Q: What does DFT-r2SCAN give for Co3Sn2 intermetallic (space group R-3m)?
A: The mean atoms-in-molecules (AIM) charge on Co is -0.12 e and the mean atoms-in-molecules (AIM) charge on Sn is 0.18 e.

Q: What does DFT-r2SCAN give for alpha-Mg3Sb2 (+1% uniaxial strain along [0001])?
A: The lowest q = 0 optical phonon frequency ν_opt (minus sign if imaginary) is 76.77 cm⁻¹, the mean phonon thermal conductivity κph at a temperature of 300 K is 1.321 W/(m K), the basal-plane (⊥ c) lattice thermal conductivity at T = 300 K is 1.244 W/(m K) and the direction-averaged lattice contribution to the thermal conductivity at 300 K with every element isotopically pure is 1.332 W/(m K).
When unstrained Mg3Sb2 (P-3m1) is measured, the thermal conductivity is 1.4 W/(m K) (300 K) and the thermal conductivity is 1.55 W/(m K) (single crystal, in the basal plane, steady state below 300 K).

Task: estimate the r2SCAN+rVV10 result for C14H15ClHg2I2N2OS (space group P-1).
Answer: mean Bader atomic volume of iodine 51.2 Å^3 and mean Bader atomic volume of chlorine 30.7 Å^3

Q: What does DFT-r2SCAN give for Sc2RuZnC (scandium ruthenium zinc carbide) (space group P4/mmm)?
A: The bare plasma frequency ωpl is 3.41 eV, the Fermi velocity vF (rms) is 5.41 ×10⁵ m/s, the λ × ρ0 is 23.6 ×10⁻¹⁶ Ω m², the minimum unscreened plasma frequency is 3.34 eV, the largest principal plasma frequency is 3.45 eV and the ρλ along the most favorable axis is 23.1 ×10⁻¹⁶ Ω m².